With MS2, we obtain for Al3TaTi2 (Cmmm) a density of states within about 0.2 eV of the Fermi level of 0.635 states/eV per atom.
Calculations on RbKReF6 (P-31c) with r2SCAN meta-GGA yield a magnetisation of 0.22 T.
Experiment gives Bi3CsSe5 (Pnma) a volume of 32.86 Å³/atom (293 K, diffraction). With BLYP, we obtain for Bi3CsSe5 (Pnma) a volume of 37 Å³ per atom.
Calculations on Ag3B5O9 (P2_12_12_1) with r2SCAN+SOC yield a r2SCAN gap with the coupling of 2.08 eV.
With r2SCAN+rVV10, we obtain for H6O2ZrF6 (C2/c) a nearest neighbours (O–H) of 1.01 Å, a nearest neighbours (H–F) of 1.45 Å and a nearest neighbours (Zr–F) of 2.03 Å.
Calculations on a Sc3Si5/Cd2SeTe(001) stack with r2SCAN meta-GGA yield an interface energy of -0.76 J/m².
Calculations on BaTe3O7 (P2_1/c) with r2SCAN meta-GGA yield an elastic constant (C44) of 18.0 GPa, an elastic constant (C55) of 19.7 GPa, an elastic constant (C66) of 18.1 GPa, an elastic constant (C15) of -6.9 GPa, an elastic constant (C25) of -4.6 GPa and an elastic constant (C35) of 4.0 GPa.
With r2SCAN+rVV10 with HSE06 band edges, we obtain for an orthorhombic CoGe2(110) contact to tetragonal CuGaSe2(101) (remark: this method failed a lab check: a barrier's change between two metals on one substrate) an electron barrier of 0.52 eV and a hole barrier of 0.85 eV.
Calculations on a Sb vacancy in NiAgSbS3 (P2_12_12_1) with r2SCAN with HSE06 band edges yield a unpaired electrons (charge +1) of 0.00, a unpaired electrons (charge -1) of 0.00, a unpaired electrons (charge -2) of 1 and a unpaired electrons (charge -3) of 0.00.
With r2SCAN+U, we obtain for CoCs2SiO4 (Cmc2_1) an electron density of states mass of 2.0 m_e, an effective density of conduction states at 300 K of 7e+19 per cm³, a distance to the next conduction band of its spin of 0.04 eV, a hole mass of 11 m_e, a hole density of states mass of 9.4 m_e and an effective density of valence states at 300 K of 7.2e+20 per cm³.
Calculations on Pd4BaF12 (Im-3m) with r2SCAN meta-GGA yield an interband ε2 (0.5 eV) of 6.2, an interband ε2 (0.75 eV) of 8.2, an interband ε2 (1 eV) of 7.5, an interband ε2 (1.25 eV) of 5.4, an interband ε2 (1.5 eV) of 5.2 and an interband ε2 (2 eV) of 7.3.
With DFT-LDA, we obtain for a (11-20) slab of ZnHgCdTe3 (P3m1) (slab thickness = 6.7 Å) a surface ionization energy of 5.3 eV.
With r2SCAN+rVV10, we obtain for SnGaI2Cl (Cmcm) a formation energy of -0.6 eV per atom.
Calculations on Gd2BaSi2S8 (Cc) with r2SCAN meta-GGA yield an energy above hull of 0.0 meV/atom, a cohesive energy of 5.01 eV/atom and a density of 4.03 g/cm³.
Calculations on SrLaGa2 (Amm2) with r2SCAN meta-GGA (remark: metallic, and in good metals electrons carry most of the heat) yield an electronic thermal conductivity by Wiedemann Franz at 300 K (PBEsol) of 5.5 W/(m K), a bulk over shear modulus of 1.65, a longitudinal sound speed of 3.75 km/s, a transverse sound speed of 2.17 km/s, a mean sound speed of 2.41 km/s, a Debye temperature of 232 K and a minimum lattice thermal conductivity of 0.47 W/(m K).
Calculations on an O vacancy in grossular (Al2Ca3Si3O12) with r2SCAN with HSE06 band edges yield an emission width at 300 K (hole capture at charge 0) of 0.80 eV.
With r2SCAN meta-GGA, we obtain for PtNi2Co2 (C2/m) a calculated band gap of 0.0 eV.
With a Pourbaix diagram (r2SCAN, with tabulated energies of ions and oxides), we obtain for Sc2BC2 (I4/mmm) (pH: 7) a driving force to decompose in water at pH 7 and 1.23 V of 6.17 eV per atom, a share of its atoms other than O and H that dissolve or leave as gas at pH 7 and 1.23 V of 60 % and a volume of the solids with oxygen that it turns into at pH 7 and 1.23 V, over its own of 1.0.
Calculations on NpCu3Cl8 (P-1) with r2SCAN+rVV10 yield a nearest neighbours (Cu–Cl) of 2.29 Å and a nearest neighbours (Np–Cl) of 2.58 Å.
With r2SCAN+rVV10, we obtain for NiCa (R-3m) a magnetisation of 0.027 T and a spin polarisation at Fermi level of 30 %.
With DFT-LDA, we obtain for Ac4N2O2BrCl (C222) a calculated band gap of 1.0 eV.
Calculations on C10H11N3O (Cc) with r2SCAN+rVV10 yield a bulk modulus of 13 GPa.
Calculations on Sn2La4C (I4/mmm) with HSE06 hybrid DFT yield a calculated band gap with spin-orbit coupling of 0.00 eV.
With r2SCAN meta-GGA, we obtain for dilute-limit Fe incorporation in orthorhombic Cu2GeSe3 (Imm2) (remark: it replaces Ge) a heat of solution at saturation of 0.21 eV, a change of volume of -5.4 Å³ per solute atom and a solute moment of 3.5 μB.